DFT results

| Formula | Space group | Functional | Result | experiment |
|---|---|---|---|---|
| sillenite Bi12GeO20 | - | B3LYP | theoretical bandgap energy 4.15 eV | band gap = 3.2 eV |
| Li2Ni9Si3O16 | Cm | r2SCAN meta-GGA | highest magnetic moment on any atom 1.67 μB; μ0M 0.00 T; energy gain of the FM state over the most stable alternative spin configuration -80 meV per magnetic atom | - |